First-principles data

Task: estimate the DFT-r2SCAN result for Sr₃In(BO₃)₃ (R3̄).
Answer: B/G ratio 1.92, speed of sound (longitudinal) 5.70 km s⁻¹, transverse sound velocity 3.16 km s⁻¹, average acoustic velocity 3.52 km s⁻¹, θ_Debye 454 K and lower limit of lattice thermal conductivity 1.3 W/m·K

Q: What does DFT-r2SCAN give for LaCoNi (Imma) (remark: metallic, and in good metals electrons carry most of the heat)?
A: The B/G ratio is 2.62, the speed of sound (longitudinal) is 4.18 km s⁻¹, the transverse sound velocity is 2.10 km s⁻¹, the average acoustic velocity is 2.36 km s⁻¹, the θ_Debye is 261 K and the lower limit of lattice thermal conductivity is 0.64 W/m·K.

Q: What does r2SCAN+rVV10 give for Ba₂LaGeSe₅ (Cmc2₁) (remark: metallic, and in good metals electrons carry most of the heat)?
A: The B/G ratio is 1.90, the speed of sound (longitudinal) is 3.48 km s⁻¹, the transverse sound velocity is 1.93 km s⁻¹, the average acoustic velocity is 2.15 km s⁻¹, the θ_Debye is 205 K and the lower limit of lattice thermal conductivity is 0.42 W/m·K.

Q: What does r2SCAN+rVV10 give for GeSiS₃ (P2₁/c)?
A: The B/G ratio is 1.51, the speed of sound (longitudinal) is 3.72 km s⁻¹, the transverse sound velocity is 2.21 km s⁻¹, the average acoustic velocity is 2.44 km s⁻¹, the θ_Debye is 255 K and the lower limit of lattice thermal conductivity is 0.56 W/m·K.

Task: estimate the DFT-r2SCAN result for Sc2Mo3Si4 (Pnma) (remark: metallic, and in good metals electrons carry most of the heat).
Answer: B/G ratio 1.62, speed of sound (longitudinal) 7.47 km s⁻¹, transverse sound velocity 4.35 km s⁻¹, average acoustic velocity 4.83 km s⁻¹, θ_Debye 576 K and lower limit of lattice thermal conductivity 1.4 W/m·K

Task: estimate the r2SCAN+U result for AgNi(SO4)2 (P-1).
Answer: B/G ratio 1.19, speed of sound (longitudinal) 4.02 km s⁻¹, transverse sound velocity 2.53 km s⁻¹, average acoustic velocity 2.79 km s⁻¹, θ_Debye 358 K and lower limit of lattice thermal conductivity 0.94 W/m·K

Q: What does r2SCAN+rVV10 give for LaSc₂Te₄ (Cmcm) (remark: metallic, and in good metals electrons carry most of the heat)?
A: The B/G ratio is 2.11, the speed of sound (longitudinal) is 3.95 km s⁻¹, the transverse sound velocity is 2.13 km s⁻¹, the average acoustic velocity is 2.38 km s⁻¹, the θ_Debye is 228 K and the lower limit of lattice thermal conductivity is 0.47 W/m·K.

Task: estimate the DFT-r2SCAN result for Sr₄Pd₅Zn₃ (P6̄m2) (remark: metallic, and in good metals electrons carry most of the heat).
Answer: B/G ratio 2.55, speed of sound (longitudinal) 3.71 km s⁻¹, transverse sound velocity 1.88 km s⁻¹, average acoustic velocity 2.11 km s⁻¹, θ_Debye 218 K and lower limit of lattice thermal conductivity 0.50 W/m·K

Experiment gives NbSe2 (layered hexagonal, P63/mmc) a Debye temperature of 224 K (single crystal, calorimetric, specific heat).
Task: estimate the r2SCAN+rVV10 result for niobium diselenide (NbSe₂) (P6₃/mmc) (remark: metallic, and in good metals electrons carry most of the heat).
Answer: B/G ratio 1.53, speed of sound (longitudinal) 3.63 km s⁻¹, transverse sound velocity 2.15 km s⁻¹, average acoustic velocity 2.38 km s⁻¹, θ_Debye 252 K and lower limit of lattice thermal conductivity 0.56 W/m·K

Q: What does DFT-r2SCAN give for Hf2Au2In (P42/mnm) (remark: metallic, and in good metals electrons carry most of the heat)?
A: The B/G ratio is 2.31, the speed of sound (longitudinal) is 3.99 km s⁻¹, the transverse sound velocity is 2.09 km s⁻¹, the average acoustic velocity is 2.34 km s⁻¹, the θ_Debye is 257 K and the lower limit of lattice thermal conductivity is 0.62 W/m·K.

Q: What does DFT-r2SCAN give for Ba₂NiPtN (P4/mmm) (remark: metallic, and in good metals electrons carry most of the heat)?
A: The B/G ratio is 2.28, the speed of sound (longitudinal) is 3.77 km s⁻¹, the transverse sound velocity is 1.98 km s⁻¹, the average acoustic velocity is 2.22 km s⁻¹, the θ_Debye is 233 K and the lower limit of lattice thermal conductivity is 0.54 W/m·K.

Q: What does r2SCAN+rVV10 give for thallium fluoride (TlF) (P4/nmm)?
A: The B/G ratio is 2.02, the speed of sound (longitudinal) is 2.12 km s⁻¹, the transverse sound velocity is 1.16 km s⁻¹, the average acoustic velocity is 1.29 km s⁻¹, the θ_Debye is 141 K and the lower limit of lattice thermal conductivity is 0.33 W/m·K.

Task: estimate the DFT-r2SCAN result for cubic scandium dodecaboride (remark: metallic, and in good metals electrons carry most of the heat).
Answer: B/G ratio 1.11, speed of sound (longitudinal) 13.1 km s⁻¹, transverse sound velocity 8.39 km s⁻¹, average acoustic velocity 9.22 km s⁻¹, θ_Debye 1385 K and lower limit of lattice thermal conductivity 4.2 W/m·K

Q: What does DFT-r2SCAN give for Sc4Ni3Zn (P4/mmm) (remark: metallic, and in good metals electrons carry most of the heat)?
A: The B/G ratio is 2.38, the speed of sound (longitudinal) is 5.56 km s⁻¹, the transverse sound velocity is 2.89 km s⁻¹, the average acoustic velocity is 3.23 km s⁻¹, the θ_Debye is 380 K and the lower limit of lattice thermal conductivity is 0.98 W/m·K.

Task: estimate the DFT-r2SCAN result for Hf6AuAl2 (P-62m) (remark: metallic, and in good metals electrons carry most of the heat).
Answer: B/G ratio 1.82, speed of sound (longitudinal) 4.30 km s⁻¹, transverse sound velocity 2.43 km s⁻¹, average acoustic velocity 2.70 km s⁻¹, θ_Debye 294 K and lower limit of lattice thermal conductivity 0.68 W/m·K

Q: What does r2SCAN+U+rVV10 give for C8H16CoO12 (P-1)?
A: The B/G ratio is 2.59, the speed of sound (longitudinal) is 4.35 km s⁻¹, the transverse sound velocity is 2.20 km s⁻¹, the average acoustic velocity is 2.46 km s⁻¹, the θ_Debye is 355 K and the lower limit of lattice thermal conductivity is 1.1 W/m·K.

Q: What does r2SCAN+U give for Ba₂YCr₃O₇ (Pmmm)?
A: The B/G ratio is 1.63, the speed of sound (longitudinal) is 6.56 km s⁻¹, the transverse sound velocity is 3.81 km s⁻¹, the average acoustic velocity is 4.22 km s⁻¹, the θ_Debye is 528 K and the lower limit of lattice thermal conductivity is 1.4 W/m·K.

Q: What does DFT-r2SCAN give for Ca4Zn3Ge (R-3m) (remark: metallic, and in good metals electrons carry most of the heat)?
A: The B/G ratio is 1.70, the speed of sound (longitudinal) is 4.40 km s⁻¹, the transverse sound velocity is 2.53 km s⁻¹, the average acoustic velocity is 2.81 km s⁻¹, the θ_Debye is 289 K and the lower limit of lattice thermal conductivity is 0.63 W/m·K.

Task: estimate the r2SCAN+rVV10 result for ordered InSb₀.₇₅As₀.₂₅ (P4̄3m).
Answer: B/G ratio 2.08, speed of sound (longitudinal) 3.75 km s⁻¹, transverse sound velocity 2.03 km s⁻¹, average acoustic velocity 2.27 km s⁻¹, θ_Debye 210 K and lower limit of lattice thermal conductivity 0.42 W/m·K

Task: estimate the DFT-r2SCAN result for CuAgAuGa (F-43m) (remark: metallic, and in good metals electrons carry most of the heat).
Answer: B/G ratio 6.51, speed of sound (longitudinal) 3.61 km s⁻¹, transverse sound velocity 1.29 km s⁻¹, average acoustic velocity 1.47 km s⁻¹, θ_Debye 176 K and lower limit of lattice thermal conductivity 0.56 W/m·K

In experiments on Sb (R-3m), the longitudinal speed of sound is 3140 m/s (rhombohedral, 293 K), the transverse speed of sound is 1800 m/s (295 K) and the Debye temperature is 210 K (rhombohedral, calorimetric).
Q: What does r2SCAN+rVV10 give for rhombohedral antimony (R3̄m)?
A: The B/G ratio is 1.39, the speed of sound (longitudinal) is 3.45 km s⁻¹, the transverse sound velocity is 2.09 km s⁻¹, the average acoustic velocity is 2.31 km s⁻¹, the θ_Debye is 220 K and the lower limit of lattice thermal conductivity is 0.43 W/m·K.

Task: estimate the r2SCAN+rVV10 result for C₂₂H₄₆N₆S₂ (P1̄).
Answer: B/G ratio 2.69, speed of sound (longitudinal) 3.91 km s⁻¹, transverse sound velocity 1.95 km s⁻¹, average acoustic velocity 2.19 km s⁻¹, θ_Debye 325 K and lower limit of lattice thermal conductivity 1.1 W/m·K

Experiment gives SnO (P4/nmm) a Debye temperature of 229 K (for Sn, Mössbauer Debye temperature of Sn site, Mössbauer spectroscopy).
Task: estimate the r2SCAN+rVV10 result for SnO (Pca21).
Answer: B/G ratio 1.13, speed of sound (longitudinal) 2.70 km s⁻¹, transverse sound velocity 1.72 km s⁻¹, average acoustic velocity 1.89 km s⁻¹, θ_Debye 211 K and lower limit of lattice thermal conductivity 0.48 W/m·K

Q: What does r2SCAN+rVV10 give for ytterbium(II) iodide (YbI₂) (P3̄m1)?
A: The B/G ratio is 1.65, the speed of sound (longitudinal) is 2.12 km s⁻¹, the transverse sound velocity is 1.23 km s⁻¹, the average acoustic velocity is 1.36 km s⁻¹, the θ_Debye is 120 K and the lower limit of lattice thermal conductivity is 0.22 W/m·K.